Calculated properties

trigonal Ru<sub>4</sub>ThLa (space group No. 164) by GGA-PBE => magnetic moment per atom 0.00 Bohr magnetons per atom
triclinic P<sub>2</sub>TeO<sub>7</sub> (space group No. 1) by r²SCAN => calculated band-gap energy 3.96 eV
hexagonal SnCuAc (space group No. 187) by r²SCAN => elastic shear modulus 34.1 GPa, Young's modulus E 87.4 GPa
rhombohedral AlH<sub>3</sub> (space group No. 167), under 4.5 GPa pressure by DFT-LDA => G<sub>VRH</sub> 59.34 GPa, aggregate Young's modulus Y (VRH) 135.5 GPa, elastic tensor component C<sub>11</sub> 130.0 GPa, elastic tensor component C<sub>12</sub> 9.53 GPa, elastic tensor component C<sub>13</sub> 34.98 GPa
WVS2Te2 (space group P3m1), +3% biaxial strain in the (0001) plane by DFT-LDA (remark: doubtful: it includes the strain energy of another functional's geometry) => energy relative to the unstrained structure 30.61 meV atom⁻¹
GdAuZn2 (space group Fm-3m) by r²SCAN => incompressibility 96 GPa
cubic Ir<sub>3</sub>Hf (space group No. 221) by GGA-PBEsol => lattice parameter a 3.923 Å, theoretical density 20.76 g/cm³, mean NN distance 2.774 Å, shortest bond length from Ir to its first coordination sphere 2.774 Å, longest Ir bond length in the first coordination shell 2.774 Å; vs measured: a = 3.933 Å
CuFeS2 (space group I-42d) by r2SCANh => r²SCANh bandgap E<sub>g</sub> 1.31 eV, E<sub>g</sub>,dir − E<sub>g</sub> (r2SCANh) 0.17 eV; vs measured: band gap = 0.53 eV
Na2ZnWO5 (space group P4/nmm) by r²SCAN => formation enthalpy -2.10 eV per atom
Cu3Au-type Ni<sub>3</sub>Pt(111) slab, film 6.3 angstroms in thickness by GGA-PBE (remark: doubtful) => electronic DOS in a window of about ±0.2 eV centered on the Fermi energy 1.819 states/eV per atom, spin polarisation of the electronic states near the Fermi level -75.35 %
rhombohedral BiLaOTe<sub>2</sub> (space group No. 166) by r2SCAN+rVV10 => magnetic moment per atom 0.00 Bohr magnetons per atom
cubic Bi<sub>2</sub>Ni (space group No. 225) by r²SCAN => electron-phonon resistivity at 300 K along the direction of highest conductivity 12.26 μΩ cm, resistivity anisotropy ρ<sub>max</sub>/ρ<sub>min</sub> 1.00, ρ<sub>ph</sub>(77 K) from Ziman's formula with r2SCAN 2.58 μΩ cm, phonon-limited temperature coefficient of resistivity α (r2SCAN, 300 K) 0.343 % per K, Drude mean free time of electrons at 300 K from the r2SCAN functional 14.0 fs, plasma energy ħω_p (r2SCAN) 5.35 eV
Ba3(BO3)2 (space group R-3c) by r2SCAN+rVV10 => electron effective mass 0.89 m₀
Ta4Co5As5 (space group I-4) by HSE => calculated min. direct gap 1.95 eV
ScCuZnAl (space group F-43m) by GGA-PBEsol => square-wire resistivity ρ (w = 8 nm, T = 300 K) 18.5 μΩ cm
hexagonal MgBa<sub>3</sub>Te<sub>2</sub>S<sub>3</sub>(21-30) slab (space group No. 193) by r2SCAN+rVV10 => vacuum work function 2.91 eV
tetragonal Al<sub>2</sub>AgCuS<sub>4</sub> (space group No. 82) by HSE03 => calculated band-gap energy 2.82 eV
half-Heusler PtLuSb (space group No. 216) by GGA-PBEsol => formation enthalpy -1.18 eV per atom
KAgTe (space group Cmcm) by r2SCAN+rVV10 => volume 33.4 Å³/atom
trigonal Ni<sub>2</sub>PaBaP<sub>2</sub> (space group No. 164) by r²SCAN => energy above the convex hull of competing phases 7 meV atom⁻¹
tetragonal PtS (space group No. 131) by a calculation of effective masses (r2SCAN on HSE06's structure, without spin-orbit coupling) => direction-averaged hole mass 0.85 m₀, electron DOS mass 1.11 m₀, minimum directional electron effective mass 0.74 m₀, maximum directional electron effective mass 1.17 m₀, energy separation to the next conduction band at the CBM 0.85 eV, valence-band DOS effective mass 3.29 m₀
B2 KI by r²SCAN => theoretical density 3.482 g/cm³, mean NN distance 3.719 Å, lattice parameter a 4.294 Å, ⟨d⟩ from the K site to its 8 NNs 3.719 Å; vs measured: KI (B1, Fm-3m): density = 3.126 g/cm³
monoclinic AlBe<sub>2</sub>CuSe<sub>4</sub> (space group No. 7) by DD-RSH-CAM with spin-orbit coupling => calculated lowest direct band-to-band transition energy minus band gap in DD-RSH-CAM 0.02 eV
hcp Cd, uniaxial [0001] strain of +1.6% by GGA-PBEsol => wavenumber of the lowest-lying optical phonon at the Brillouin zone centre (negative if imaginary) 35.08 cm-1, phonon contribution to the basal-plane electrical resistivity at 300 K 11.41 μΩ cm, c-axis electron-phonon resistivity at 300 K 18.37 μΩ cm, λ<sub>e</sub>-ph 0.800, electron mean free path (EMFP) at 300 K 9.636 nm; vs measured: unstrained Cd (P63/mmc): resistivity = 7.73 μΩ cm (along c, near 273 K (temperature printed as 237 K)), electron–phonon coupling constant = 0.38 (by McMillan's formula, inverted McMillan formula from Tc and the Debye temperature); unstrained Cd (hexagonal, P63/mmc): resistivity = 6.8 μΩ cm (single crystal, in the basal plane, 293 K)
monoclinic B<sub>2</sub>O<sub>3</sub> (space group No. 11) by r2SCAN+rVV10 => incompressibility 38 GPa; vs measured: B2O3 (Cmc21): bulk modulus = 169 GPa (powder, synchrotron X-ray diffraction in a diamond anvil cell)
Sr5CaPb3 (space group Imm2) by HSE => calculated band-gap energy 0.81 eV
cubic Zn<sub>2</sub>AuLi (space group No. 225), wavelength: 633, thickness: 10 by r²SCAN => a* 3, b* 21, C*<sub>ab</sub> 22, planar-surface α<sub>s</sub> 20 %, visible light transmittance of a 10 nm thick film 45 %, hyperbolic bandwidth 0.00 eV
rhombohedral Zn<sub>4</sub>KP<sub>3</sub> (space group No. 166) by LAK => theoretical density 3.97 g/cm³, energy above the convex hull of competing phases -11 meV atom⁻¹
rhombohedral PtYCl<sub>7</sub> (space group No. 146) by r2SCAN+D4 => volume 27.7 Å³/atom
LiPt2Ga4 (space group R-3m) by r²SCAN => planar-surface α<sub>s</sub> 27 %, plasmonic quality factor −ε<sub>1</sub>/ε<sub>2</sub> at 633 nm 1.42, reflectivity R(λ = 633 nm) 72 %, T<sub>vis</sub> (daylight, 10 nm thick film) 48 %, 633 nm reflectivity contrast between light polarizations 2 points, principal plasma energy ratio ħω_p,mid/ħω_p,max 1
tetragonal WHfO<sub>5</sub> (space group No. 107) by r²SCAN => calculated band-gap energy 1.94 eV
trigonal Fe<sub>8</sub>Mo<sub>3</sub>Ti (space group No. 156) by PET-OMat-S (machine-learned potential) => formation enthalpy -0.07 eV per atom